Calculated properties

Ga$_4$SnO$_8$ [C2/m, no. 12]; DFT (r2SCAN); computed band-gap energy: 2.91 eV
Li$_3$HoEr$_2$Se$_6$ [C2/m, no. 12]; hybrid DFT (HSE06) (remark: 4f levels left out); computed band-gap energy: 2.41 eV
La$_2$CuPdO$_6$ [P2$_1$/c, no. 14]; r2SCAN+U; computed band-gap energy: 1.15 eV
AgRh(PO4)2 [P-1]; hybrid DFT (HSE06); computed band-gap energy: 0.98 eV
YZn$_4$Ag [F-43m, no. 216]; hybrid DFT (HSE06); computed band-gap energy: 0.00 eV
Ru$_2$CuAl$_6$ [C2/m, no. 12], ordered C2/m structure; DFT (r2SCAN); computed band-gap energy: 0.00 eV
Ta4MoSe9S [R3m]; r2SCAN+rVV10; computed band-gap energy: 0.00 eV
Ga2Te5 [I4/m], +1.2% uniaxial strain along [001]; DD-r2SCANH+SOC; computed band-gap energy: 1.56 eV [observed: Ga2Te5 (I4/m): smallest direct gap = 1.36 eV (film, optical absorption corrected for scattering)]
Lu2VAsO8 [I-4m2]; LDA+U; computed band-gap energy: 3.55 eV
TiNbSn [I4/mmm, no. 139]; DFT (r2SCAN); computed band-gap energy: 0.00 eV
CrWCu$_8$ [P2/m, no. 10]; hybrid DFT (HSE06); computed band-gap energy: 0.00 eV
spinel CdIn2O4 [Fd-3m], on the r2SCAN structure; LC-ωPBE; computed band-gap energy: 7.82 eV
RbMg$_4$As$_3$ [P4/mmm, no. 123], in the RbMg$_4$Sb$_3$ lattice; hybrid DFT (HSE06); computed band-gap energy: 1.45 eV
ordered Zn$_{0.5}$Cd$_{0.5}$Se [R3m, no. 160]; B3PW91; computed band-gap energy: 2.02 eV [observed: Zn0.5Cd0.5Se (alloy, F-43m): band gap = 2.1 eV (experimental value quoted from Adachi's 2009 compilation)]
La$_{10}$Sn$_3$Sb$_3$ [P-62m, no. 189]; DFT (r2SCAN); computed band-gap energy: 0.00 eV
NdY$_2$In$_3$Se$_6$ [C2/m, no. 12]; hybrid DFT (HSE06) (remark: 4f levels left out); computed band-gap energy: 1.10 eV